{"compound": "Al7N4P3", "space_group": "Cm", "system": "O substituting for P (site 3 of 3), 1 in 6", "method": "hybrid DFT (HSE06)", "theoretical largest gap near EF [eV]": 0.660, "theoretical occupied-unoccupied gap [eV]": 0.000}
{"compound": "BaF5Y", "space_group": "P4/mmm", "system": "Ti_Y defect, 1 out of 4", "method": "hybrid DFT (HSE06)", "remark": "doubtful", "theoretical largest gap near EF [eV]": 3.181}
{"compound": "Ca4NBiSe", "space_group": "Cmcm", "method": "LAK", "theoretical largest gap near EF [eV]": 1.112, "theoretical occupied-unoccupied gap [eV]": 1.112}
{"compound": "ordered Mg0.2Zn0.8Te", "space_group": "I-4m2", "system": "Sb_Te defect (site 1 of 3), 1 out of 25", "method": "DFT (PBEsol)", "theoretical largest gap near EF [eV]": 1.266, "theoretical occupied-unoccupied gap [eV]": 0.000}
{"compound": "ordered K0.5Na0.5TlO", "space_group": "Cm", "system": "Zn_Tl defect (site 1 of 2), 1 out of 12", "method": "WC", "theoretical largest gap near EF [eV]": 1.018, "theoretical occupied-unoccupied gap [eV]": 0.000}
{"compound": "Hg2ZnO3", "space_group": "Cmc21", "system": "neutral O vacancy (2-fold site), 36-atom cell", "method": "DFT-LDA", "theoretical largest gap near EF [eV]": 0.492, "theoretical occupied-unoccupied gap [eV]": 0.492}
{"compound": "AgCu2PS4", "space_group": "Pmn21", "system": "Mn_Cu defect, 1 out of 8", "method": "HISS", "theoretical largest gap near EF [eV]": 1.540, "theoretical occupied-unoccupied gap [eV]": 1.540, "net spin magnetisation per cell [Bohr magnetons]": 4, "maximum local spin moment [Bohr magnetons]": 4.329}
{"compound": "AuI2Rb3", "space_group": "I4/mmm", "system": "H_i^× defect, 30 atoms/cell", "method": "hybrid DFT (HSE06)", "theoretical largest gap near EF [eV]": 1.685, "theoretical occupied-unoccupied gap [eV]": 1.685, "net spin magnetisation per cell [Bohr magnetons]": 1, "maximum local spin moment [Bohr magnetons]": 0.119}
{"compound": "Mg2O4Si", "space_group": "Fd-3m", "method": "DFT (PBEsol)", "theoretical largest gap near EF [eV]": 4.925, "theoretical occupied-unoccupied gap [eV]": 4.925, "experiment": "Mg2O4Si (forsterite, Pnma): band gap = 7.8 eV"}
{"compound": "Ba2O6SbSc", "space_group": "Fm-3m", "system": "P_O defect, 1 out of 24", "method": "RS-DDH", "remark": "doubtful: the run may have ended in a false, metastable or unconverged electronic or spin state", "theoretical largest gap near EF [eV]": 2.839, "theoretical occupied-unoccupied gap [eV]": 0.000, "experiment": "undoped Ba2O6SbSc (Fm-3m): band gap = 4.2 eV (powder, diffuse reflectance)"}
{"compound": "ordered Mg0.25Cd0.75Se", "space_group": "P3m1", "system": "Sb_Se defect (site 1 of 4), 1 out of 16", "method": "DFT (r2SCAN)", "remark": "doubtful: the moment doesn't fit the electron count, so bands are partly filled on this k-mesh", "theoretical largest gap near EF [eV]": 0.661, "theoretical occupied-unoccupied gap [eV]": 0.000}
{"compound": "CaV2O6", "space_group": "C2/m", "method": "DD-r2SCANH", "theoretical largest gap near EF [eV]": 5.702, "theoretical occupied-unoccupied gap [eV]": 5.702}
{"compound": "Zr2Br3Cl3", "space_group": "P-62m", "system": "I substituting for Cl, 1 in 9", "method": "HSE06+D3(BJ)", "remark": "doubtful: the cells may differ in a second way, such as a distortion that only some of them made, so their differences needn't come from the stated change", "theoretical largest gap near EF [eV]": 1.302, "theoretical occupied-unoccupied gap [eV]": 1.013}
{"compound": "Mg3MoO6", "space_group": "R3", "system": "Sb_Mg defect (site 1 of 3), 1 out of 21", "method": "DD-r2SCANH", "remark": "doubtful", "theoretical largest gap near EF [eV]": 2.694}
{"compound": "Ga2Se4Zn", "space_group": "P-42m", "system": "Cd_Zn defect, doped with 16.7% cadmium", "method": "hybrid DFT (HSE06)", "theoretical largest gap near EF [eV]": 2.118, "theoretical occupied-unoccupied gap [eV]": 2.118, "experiment": "undoped Ga2Se4Zn (phase not stated): band gap = 2.2 eV (298 K, approximate; structure uncertain)"}
{"compound": "3R-CuGaO2", "system": "Mo_Ga defect, doped with 14.3% molybdenum", "method": "AM05", "remark": "doubtful", "theoretical largest gap near EF [eV]": 0.660, "experiment": "undoped CuGaO2 (R-3m): band gap = 2.55 eV (powder, optical absorption)"}
{"compound": "NbO5Ta", "space_group": "C2/m", "system": "Nb-site vanadium, 1 out of 4", "method": "hybrid DFT (HSE06)", "theoretical largest gap near EF [eV]": 2.780, "theoretical occupied-unoccupied gap [eV]": 2.780}
{"compound": "CaN2Si", "space_group": "Pna21", "method": "DD-PBE0", "theoretical largest gap near EF [eV]": 5.326, "theoretical occupied-unoccupied gap [eV]": 5.326, "experiment": "CaN2Si (orthorhombic, Pbca): optical gap = 4.16 eV (approximate value, diffuse reflection spectrum)"}
{"compound": "Hf3ZrS2Se6", "space_group": "Cm", "system": "neutral Se vacancy (site 1 of 4), 36-atom cell", "method": "HSE06+D3(BJ)", "theoretical largest gap near EF [eV]": 1.445, "theoretical occupied-unoccupied gap [eV]": 0.000}
{"compound": "NaSr4B3N6", "space_group": "Im-3m", "system": "neutral B-on-N antisite, 28-atom cell", "method": "optB88-vdW", "remark": "doubtful", "theoretical largest gap near EF [eV]": 0.623}
{"compound": "CuLa3S7Sn", "space_group": "P63", "system": "Se_S defect (site 3 of 3), 1 out of 28", "method": "hybrid DFT (HSE06)", "theoretical largest gap near EF [eV]": 2.925, "theoretical occupied-unoccupied gap [eV]": 2.925}
{"compound": "In7Te10", "space_group": "R32", "system": "Bi_In defect (site 3 of 3), 1 out of 14", "method": "DFT (r2SCAN)", "theoretical largest gap near EF [eV]": 1.333, "theoretical occupied-unoccupied gap [eV]": 1.333}
{"compound": "AlSb", "space_group": "F-43m", "method": "DFT-LDA", "theoretical largest gap near EF [eV]": 1.139, "theoretical occupied-unoccupied gap [eV]": 1.139, "experiment": "band gap = 1.6 eV (zincblende, 0 K)"}
{"compound": "CuHfS4Sc", "space_group": "Imma", "system": "P_S defect (next to 1 Cu, 1 Hf and 2 Sc), 1 out of 16", "method": "hybrid DFT (HSE06)", "theoretical largest gap near EF [eV]": 0.592, "theoretical occupied-unoccupied gap [eV]": 0.000}
{"compound": "Sb4STe5", "system": "neutral Sb vacancy (site 3 of 4) in a sheet, 20-atom cell", "method": "HISS", "remark": "doubtful: the moment doesn't fit the electron count, so bands are partly filled on this k-mesh", "theoretical largest gap near EF [eV]": 0.882, "theoretical occupied-unoccupied gap [eV]": 0.000, "net spin magnetisation per cell [Bohr magnetons]": 1.5, "maximum local spin moment [Bohr magnetons]": 0.323}
{"compound": "InPS2Se2", "space_group": "P1", "system": "Si_In defect, 1 out of 6", "method": "hybrid DFT (HSE06)", "theoretical largest gap near EF [eV]": 1.912, "theoretical occupied-unoccupied gap [eV]": 0.000}
{"compound": "post-perovskite MgGeO3", "space_group": "Cmcm", "system": "Fe substituting for Ge, 8.33% Fe", "method": "DFT (PBEsol)", "theoretical largest gap near EF [eV]": 0.750, "theoretical occupied-unoccupied gap [eV]": 0.418, "experiment": "undoped MgGeO3 (Pbca): optical gap = 5.68 eV (polycrystal, 295 K, diffuse reflectance)"}
{"compound": "FRb3Te", "space_group": "Pm-3m", "system": "As_Te defect, 1 out of 7", "method": "DFT (r2SCAN)", "theoretical largest gap near EF [eV]": 1.918, "theoretical occupied-unoccupied gap [eV]": 0.000}
{"compound": "cubic double perovskite AlNbO6Sr2", "system": "Ni_Al defect, 1 out of 4", "method": "hybrid DFT (HSE06)", "remark": "doubtful", "theoretical largest gap near EF [eV]": 2.474}
{"compound": "Al2S3", "space_group": "I41md", "system": "Br substituting for S (3-fold site), 1 in 24", "method": "MGGAC", "theoretical largest gap near EF [eV]": 4.199, "theoretical occupied-unoccupied gap [eV]": 0.000, "experiment": "undoped Al2S3 (wurtzite): band gap = 4.1 eV (298 K)"}
{"compound": "AgF6GeTl", "space_group": "F-43m", "system": "Ge-site vanadium, 1 out of 4", "method": "DFT (PBEsol)", "theoretical largest gap near EF [eV]": 1.472, "theoretical occupied-unoccupied gap [eV]": 0.000}
{"compound": "Cs2I6LiY", "space_group": "Fm-3m", "system": "V_Y^× defect, 40 atoms/cell", "method": "hybrid DFT (HSE06)", "theoretical largest gap near EF [eV]": 3.620}